DFT results

Task: estimate the r2SCAN result for orthorhombic ZnGeN2 (Pna21).
Answer: atomic volume 11.3 A^3/atom
Experiment gives it a volume of 11.40 Å³/atom (diffraction).